Q: What does r²SCAN give for Ni5Cu2Ga2 (C2/m)?
A: The volume is 11.3 Å³/atom.

Q: What does r²SCAN give for orthorhombic GeKRbZn (Amm2)?
A: The volume is 32.7 Å³/atom.

Task: estimate the r²SCAN result for tetragonal Ba4Sr5 (I4/mmm).
Answer: volume 61.9 Å³/atom

Q: What does r²SCAN+U+rVV10 give for triclinic Br3CrRb (P-1)?
A: The volume is 30.3 Å³/atom.

Q: What does LDA give for orthorhombic AlCuGaHf (Pmmm)?
A: The volume is 15.0 Å³/atom.

Task: estimate the r²SCAN result for SrRh2O4 (Pnma).
Answer: volume 11.5 Å³/atom

Q: What does vdW-DF-cx give for rhombohedral O8PSr3V (R3m)?
A: The volume is 13.4 Å³/atom.

Q: What does HSE06+D3(BJ) give for monoclinic BiSSbSe2 (C2/m)?
A: The volume is 25.6 Å³/atom.

Q: What does r²SCAN give for tetragonal Sr3Zn (P4/mmm)?
A: The volume is 41.9 Å³/atom.

Q: What does r²SCANh give for BiInO3 (R3c)?
A: The volume is 14.4 Å³/atom.
Experimentally, BiInO3 (Pna21) has a volume of 13.99 Å³/atom (diffraction).

Q: What does r²SCAN give for hexagonal BiS6Ta3 (P-62m)?
A: The volume is 20.9 Å³/atom.

Task: estimate the r²SCAN+rVV10 result for monoclinic Br6GaK2Na3 (C2/m).
Answer: volume 29.3 Å³/atom

Q: What does r²SCAN give for LiY3O3N (Pm-3m)?
A: The volume is 13.2 Å³/atom.

Q: What does PET-OMat-S (machine-learned potential) give for tetragonal Cu2Ta (I4/mmm)?
A: The volume is 14.0 Å³/atom.

Task: estimate the PBEsol result for MoWCr4 (Pmma).
Answer: volume 12.7 Å³/atom

Task: estimate the BEEF-vdW result for rhombohedral Al3Mg2Rh (R-3m).
Answer: volume 17.0 Å³/atom